Simulation summary

1. Ac2Sn2O7 (Fd-3m): r2SCAN volume 14.8 Å³/atom
2. Li2TlGaTe4 (I-4): PET-OMat-S (machine-learned potential) volume 33.1 Å³/atom
3. MgBiS2I (C2/m, No. 12): r2SCAN volume 26.1 Å³/atom
4. RbBiCr2O8 (Pnna, No. 52): r2SCAN volume 15.6 Å³/atom; vs measured: volume = 15.76 Å³/atom (293 K, diffraction)
5. W3Mo3Ge2Si10 (P4mm, No. 99): r2SCAN volume 14.5 Å³/atom
6. MgGeIrO6 (P-31c, No. 163): r2SCAN volume 10.6 Å³/atom
7. LiLa2Ge4Si2 (Cmmm): r2SCAN volume 21.4 Å³/atom; vs measured: volume = 21.21 Å³/atom (293 K, diffraction)
8. SrCu2O2 (I4_1/amd, No. 141), +1.6% uniaxial strain along [110]: CHGNet 0.3.0 (machine-learned potential) volume 15.0 Å³/atom
9. AgSb2F12 (P-1), -0.8% biaxial strain in the (001) plane: r2SCAN+D3(BJ) volume 13.9 Å³/atom; vs measured: unstrained AgSb2F12 (P-1): volume = 14.65 Å³/atom (diffraction)
10. K3ReO2(CN)4 (P-1): r2SCAN volume 19.1 Å³/atom; vs measured: volume = 19.21 Å³/atom (diffraction)
11. Cu2Al3 (P-3m1): HSE06 volume 14.8 Å³/atom
12. CaB6 (Pm-3m, No. 221): PBE0 volume 10.1 Å³/atom; vs measured: volume = 10.17 Å³/atom (diffraction)
13. Hf5ZrNb2Mn11 (Pm, No. 6): r2SCAN volume 16.4 Å³/atom
14. Hg3Cu (Pm-3m, No. 221): PBEsol volume 19.0 Å³/atom
15. TlTeS (P1, No. 1): r2SCAN+SOC volume 31.7 Å³/atom
16. Ag2HgSiSe2S2 (C2, No. 5): r2SCAN+rVV10 volume 23.3 Å³/atom